Calculated properties

[HSE06] PbSb2O6-type CaSb2O6 in P-31m, (0001) surface, ending in half a plane of Ca over 3 O, from the bulk band edges: surface ionisation energy = 6.73 eV
[band alignment (HSE06, as a correction to r2SCAN)] β-tellurium(VI) oxide (21-31) surface: CBO with respect to cubic SiC (HSE06) = -1.17 eV, HSE06 valence band offset (hole barrier) from cubic SiC = 1.96 eV, lowest carrier injection barrier from cubic-phase SiC calculated with HSE06 for the lowest-energy facet = -1.17 eV
[HSE06] AgBSe2 in Pna21, orthorhombic: calculated energy band gap = 2.74 eV
[r2SCAN] CHfTa in Pnma, orthorhombic: modulus of rigidity = 133 GPa, Young's modulus of elasticity = 330 GPa
[revPBE] Cr3Si in Pm-3n: C33 = 465 GPa, C44 = 139 GPa, C66 = 139 GPa [experiment: C44 128.7 GPa (single crystal, ultrasonic wave speeds)]
[r2SCAN] Sc10C3Bi4 in I4/mmm: C11 = 187 GPa, C12 = 40.7 GPa, C13 = 38.0 GPa, C33 = 175 GPa, C44 = 36.1 GPa, C66 = 61.9 GPa
[r2SCAN+rVV10] AlGa2Sb3 in I-4m2, tetragonal: max. phonon frequency = 341 1/cm, zone-center wavenumber νLO of the highest longitudinal mode = 341 1/cm, mean phonon frequency = 165 1/cm, θD (from mean phonon frequency) = 317 K, largest frequency gap in the phonon band structure = 67 1/cm, phonon zero-point energy EZP = 30.7 meV per atom
[r2SCAN+U fit to orders] lanthanum nickel manganese oxide in P21/c, monoclinic: spin-wave bandwidth from exchange constants fitted to magnetic orderings = 169 meV, paramagnetic Curie temperature θp by total-energy mapping of magnetic orders = 350 K, mean-field Curie temperature from energy mapping = 383 K [experiment: La2NiMnO6 (double perovskite): Curie-Weiss temperature 274 K (ceramic, Curie-Weiss fit)]
[r2SCAN] B2C3Th2 in Pnnm, orthorhombic: root-mean-square displacement of thorium atoms along a at 298 K = 0.060 Å, √⟨u_b²⟩ of Th at 298 K = 0.057 Å, 298 K rms displacement ⟨u_c²⟩^(1/2) of thorium atoms = 0.060 Å, root-mean-square displacement of boron atoms along a at 298 K = 0.067 Å, √⟨u_b²⟩ of B at 298 K = 0.069 Å, 298 K rms displacement ⟨u_c²⟩^(1/2) of boron atoms = 0.082 Å
[LDA] MnSn2 in P4/mmm (remark: not the ground state): DOS within ~0.2 eV of EF = 0.815 states/eV per atom, Fermi-surface average of vF = 4.478 10⁵ m/s, spin polarization ratio near the Fermi energy = -6.04 %, largest atomic spin magnetic moment = 2.687 μB [experiment: MnSn2 (I4/mcm): ordered moment 2.33 μB (for Mn)]
[r2SCAN] AuNbNiTi in P4mm, tetragonal: absorption cross section per particle volume (C_abs/V) for a small sphere immersed in water, 400 to 700 nm = 10 μm²/μm³, absorption cross section per particle volume (C_abs/V) for a small sphere immersed in water, 700 to 1350 nm = 3.6 μm²/μm³
[r2SCAN+rVV10] C10H10Br2CdN2 in Pnnm, orthorhombic: E_hull = 186 meV per atom, cohesive energy per atom = 4.72 eV per atom, crystal density = 2.37 g cm⁻³
[r2SCAN+rVV10] TlPbCuBr4 in P21/m: average volume of thallium atoms by Bader partitioning = 31.5 Å³, average volume of lead atoms by Bader partitioning = 24.6 Å³, average volume of copper atoms by Bader partitioning = 14.3 Å³, average volume of bromine atoms by Bader partitioning = 33.9 Å³
[r2SCAN+rVV10] AuPoRb in Cmcm, orthorhombic: total magnetic moment per atom = 0.00 μB per atom
[r2SCAN+U] h-lithium manganese borate: modulus of rigidity = 32.9 GPa, Young's modulus of elasticity = 89.2 GPa, ν = 0.36, crystal density = 3.32 g cm⁻³, incompressibility K = 101 GPa, universal anisotropy = 4.4
[HSE06] Cd3TeSe2 in Fdd2: calculated minimum direct band gap = 1.44 eV, calculated energy gap including spin-orbit interaction = 1.25 eV, calculated lowest direct bandgap including spin-orbit interaction = 1.25 eV
[r2SCAN+SOC] Bi2Mg6NP in Fm-3m, cubic, hole carriers (remark: The undoped crystal's own electrons and holes change the coefficient by 10 μV/K or more up to 10¹⁸ per cm³ at 600 K and up to 10¹⁹ at 900 K, and the second set's often at heavier doping and lower temperature too. Those values hang on the gap, and on giving electrons and holes the same relaxation time. r2SCAN usually makes a gap too narrow. HSE06 gives these bands a gap of 0.61 eV): (PF/τ)_max (300 K, abs(S) ≥ 100 μV/K) = 4.5 ×10¹⁰ W/(m K² s), (PF/τ)_max (600 K, abs(S) ≥ 100 μV/K) = 12 ×10¹⁰ W/(m K² s)
[r2SCAN] B2RhSc (210) surface in Pnma, orthorhombic: γ_surf = 2.35 J/m^2
[r2SCAN+rVV10] Br6CdK4 in R-3c, rhombohedral: K/G = 1.82, vl = 3.01 km s⁻¹, sound velocity vT (shear mode) = 1.70 km s⁻¹, mean sound speed = 1.89 km s⁻¹, characteristic Debye temperature Θ = 177 K, κL,min = 0.35 W m⁻¹ K⁻¹
[r2SCAN with HSE06 band edges] Mo2RuSe4 in P-1, triclinic, N atom occupying a Se lattice site (N_{Se}), Wyckoff position 2i (0.37, 0.63, 0.27), at the chemical potential limit that most favours the defect (remark: further charges may be stable): formation energy at the VBM for charge state 0 = 2.22 eV, formation energy at the VBM for charge state -1 = 2.55 eV
[r2SCAN+rVV10] 2H-lanthanum(II) bromide in P63/mmc, hexagonal (remark: the magnetic order is undecided): maximum local magnetic moment = 0.34 μB, magnetisation μ0M = 0.00 T, energy by which FM order is favored over the best competing order = 0.0 meV per magnetic atom
[r2SCAN+rVV10] bayerite Al(OH)3 in P21/c, (100) surface: surface ionisation energy = 6.45 eV
[r2SCAN shifted to the HSE06 gap+SOC] I4Rb3Tl in I4/mmm, tetragonal: RI (long-wavelength limit) = 1.88, electronic dielectric constant = 3.52, index of refraction at 589 nm = 1.96, long-wavelength Δn = 0.015, Δn at 589 nm = 0.035, Vd = 12
[r2SCAN] Ca2CuSe3 in Pnma, orthorhombic: crystal density = 4.42 g cm⁻³, decomposition energy (negative if stable) = 126 meV per atom, cohesive energy per atom = 4.10 eV per atom, density of states at the Fermi level = 0.57 per eV per atom
[MACE-MPA-0+D3(BJ) (machine-learned potential)] BeHgS3Te2Zn3 in Cm, monoclinic: modulus of rigidity (Hill average) = 22.87 GPa, Young's modulus E in the Hill approximation = 60.98 GPa, Poisson's ratio (Hill) = 0.333, polycrystalline longitudinal sound velocity = 4.033 km s⁻¹, polycrystalline shear wave velocity = 2.017 km s⁻¹, Debye temperature from elastic constants = 239.1 K
[r2SCAN] O25Ti12 in C2/m, monoclinic, neutral missing Ti atom (v_{Ti}), at the Ti-rich extreme: formation energy E_f = 11.76 eV
[r2SCAN+U and HSE06] Na6MnO4 in P63mc (remark: signs depend on the cell's orientation): piezoelectric coefficient d15 = 5.6 pC/N, piezoelectric coefficient d31 = 1.8 pC/N, piezoelectric coefficient d33 = -4.0 pC/N
[r2SCAN] Ca3Mg2Pd4 in C2/m: absorption cross section per particle volume (C_abs/V) for a small sphere immersed in water, 400 to 700 nm = 33 μm²/μm³, absorption cross section per particle volume (C_abs/V) for a small sphere immersed in water, 700 to 1350 nm = 6.5 μm²/μm³
[r2SCAN+SOC] As2Ca3P in P-62m, hexagonal, electrons as charge carriers (remark: The undoped crystal's own electrons and holes change the coefficient by 10 μV/K or more up to 10¹⁹ per cm³ at 300 K, up to 10¹⁹ at 600 K and up to 10²⁰ at 900 K, and the second set's often at heavier doping and lower temperature too. Those values hang on the gap, and on giving electrons and holes the same relaxation time. r2SCAN usually makes a gap too narrow. HSE06 gives these bands a gap of 0.37 eV): (PF/τ)_max (300 K, abs(S) ≥ 100 μV/K) = 20 ×10¹⁰ W/(m K² s)
[PBEsol] Al2GaGe in R3m, rhombohedral: basal-plane resistivity scaling figure of merit (ρ0λ) = 12.67 10⁻¹⁶ Ω m², out-of-plane (c-axis) ρλ product = 12.64 10⁻¹⁶ Ω m²
[r2SCAN] AsNa2PZn2 in P-6m2, hexagonal (remark: doubtful: two programs disagree under PBEsol): isotropic average of the lattice thermal conductivity tensor at 300 K = 2.561 W m⁻¹ K⁻¹, phonon thermal conductivity κph in the plane normal to c at 300 K = 3.509 W m⁻¹ K⁻¹, average κL at 300 K (isotopically pure) = 2.590 W m⁻¹ K⁻¹
[r2SCAN with HSE06 band edges] YIr2 deposited on diamond(100) (remark: this method failed its lab check): electron Schottky barrier = 3.98 eV, hole Schottky barrier = 1.32 eV